PtSbAs (No. 198) | DFT (r2SCAN) | nearest-neighbour bond length d(Pt–As): 2.55 Å | nearest-neighbour bond length d(Sb–As): 2.61 Å
silicon(IV) oxide (No. 206) | r²SCAN0 | calculated minimum direct band gap: 9.11 eV | ρ_calc: 2.67 g/cm3 | signed distance to the hull of all other phases (positive above): 22 meV per atom [experiment: SiO2 (P42/mnm): optical gap 8.75 eV (single crystal, 290 K, optical absorption threshold); SiO2 (amorphous): density 2.27 g/cm³ (300 K)]
Sc12C5O (No. 12) | DFT (r2SCAN) (remark: metallic, and in good metals electrons carry most of the heat) | ratio of bulk modulus to shear modulus: 2.00 | compressional wave velocity: 6.67 km/s | speed of sound (transverse waves): 3.65 km/s | average sound speed v_avg: 4.07 km/s | Debye temperature (ΘD): 468 K | amorphous limit of the lattice thermal conductivity: 1.2 W m-1 K-1
InAu4Y (No. 123) | DFT (r2SCAN) | V/N: 20.2 A^3/atom
PdAu5Ni4 (Cmmm) | hybrid DFT (HSE06) | calculated Eg: 0.00 eV
a-Ta0.74Si0.18Ge0.08Ox | r²SCAN+rVV10 (remark: a learned potential made the glass) | volumetric mass density: 6.251 g/cm3 | Young's modulus E: 85.049 GPa | average cation CN: 5.180 | mean bond length: 1.890 Å | per-atom formation energy: -2.905 eV atom⁻¹
NpNaP2O7 (No. 5) | DFT (r2SCAN) | V/N: 14.0 A^3/atom
SnCoMn2Ti4 (No. 166) | DFT (r2SCAN) | ρ_calc: 6.43 g/cm3 | cohesive energy (E_coh): 4.36 eV atom⁻¹ | DOS at EF: 0.90 per eV per atom
LaScGe2O7 (P21/c) | DFT (r2SCAN) | ρ_calc: 4.87 g/cm3 | signed distance to the hull of all other phases (positive above): 27 meV per atom | cohesive energy (E_coh): 6.00 eV atom⁻¹
alpha-strontium metatantalate, 600 K | DFT (r2SCAN) | upper cut-off frequency enclosing 50% of the integrated spectral thermal conductivity κ(ω): 73 cm⁻¹ | upper cut-off frequency enclosing 90% of the integrated spectral thermal conductivity κ(ω): 274 cm⁻¹
BaGeSe3 (No. 64) | r²SCAN+rVV10 | calculated minimum direct band gap: 1.44 eV
NiY5S4 (No. 12) | DFT (r2SCAN) | mean Bader basin volume V_Bader of Y: 15.5 Å^3 | mean Bader basin volume V_Bader of Ni: 28.5 Å^3 | mean Bader basin volume V_Bader of S: 27.2 Å^3
CuNiSrGe (No. 186) | PET-OMat-S (machine-learned potential) | single-crystal elastic constant C44: 14.09 GPa | highest zone-center phonon frequency of the computed cell: 236.5 cm⁻¹ | ν_VRH: 0.295 | longitudinal wave velocity of the polycrystalline aggregate: 4.134 km/s | aggregate shear-wave velocity VS: 2.229 km/s | Debye temperature (elastic): 272.4 K
PdTiGe (No. 216), (110) biaxial strain, ε = +0.75% | hybrid DFT (HSE06) | V/N: 17.3 A^3/atom [experiment: unstrained PdTiGe (P-62m): volume 15.52 Å³/atom (293 K, diffraction)]
indium orthoniobate (No. 13) | DFT-PBEsol | highest zone-center phonon frequency of the computed cell: 788.9 cm⁻¹
orthorhombic HfGeTe4 (010)/orthorhombic Sc2Se3 (001) | r²SCAN+rVV10 with HSE06 band edges | Ev(HfGeTe4) - Ev(Sc2Se3): 0.481 eV | Ec(HfGeTe4) - Ec(Sc2Se3): -0.116 eV